DFT results

Calculations on Mg3Sb2 in P-3m1 (-1.5% biaxial strain in the (0001) plane) with DFT (r2SCAN) yield a computed Eg^dir of 1.849 eV.
In experiments on ZnO (P63mc), the volume is 11.90 Å³/atom (298 K, diffraction). Calculations on B3 ZnO with DFT (PBEsol) yield a volume per atom of 12 A^3/atom.
Calculations on Na2BaNiSi3 in Cmcm with r2SCAN+rVV10 yield a largest principal value of ωp of 4.47 eV and an ωp,max/ωp,mid of 1.7.
With DFT (r2SCAN), we obtain for NaBeSi2P in P3m1 (remark: without LO-TO splitting) a maximum zone-center phonon frequency (no LO-TO splitting) of 570 cm⁻¹.
With DFT (PBEsol), we obtain for the Pb(B) defect (site 3 of 3) in GaB5As6 in Pmm2, #25 (1 in every 10 substituted) a computed energy separation between the highest filled and lowest empty states of 0.000 eV.
With DFT (PBEsol), we obtain for Ga2AlP3 in I-4m2, #119 a volume per atom of 20 A^3/atom.
Calculations on lithium-doped CuI containing 33 mol% CuBr, with a dopant concentration of 10^16.5 cm⁻³, grown at 350 °C and anion share 1 with HSE (33% exact exchange) defect energies in mass action yield a log10 of the p-type carrier density in 1/cm³ of 20.57 and a common logarithm of the compensating charge per cubic centimetre of 13.67.
With DFT (r2SCAN), we obtain for PdIn2Te3 in P-3m1, #164 a formation enthalpy of -0.4 eV/atom.
Calculations on the (116) surface of Rb2YbI2Cl2 in I4/mmm with r2SCAN+rVV10 (remark: perhaps lowered by a distortion) yield a surface energy per unit area of 0.4 J m-2.
Calculations on Li2NiSi in F-43m, #216 (pair: Li Ni) with a learned potential yield a lowest two-atom swap energy from a machine-learned potential of -0.28 eV and a relative energy of the lowest alternative ordering in a small cell (MLIP) of -40 meV/atom.
With SevenNet-0 (machine-learned potential), we obtain for AuInSn in P4/nmm, #129 a polycrystalline shear modulus in the Voigt-Reuss-Hill approximation of 5.68 GPa, an E_Hill of 16.41 GPa, a second-order elastic constant C11 of 56.48 GPa, a second-order elastic constant C12 of 46.29 GPa, a second-order elastic constant C13 of 41.77 GPa and a second-order elastic constant C33 of 61.32 GPa.
Calculations on LaOsO4 in P2/c, #13 with DFT (r2SCAN) yield a formation enthalpy of -2.2 eV/atom.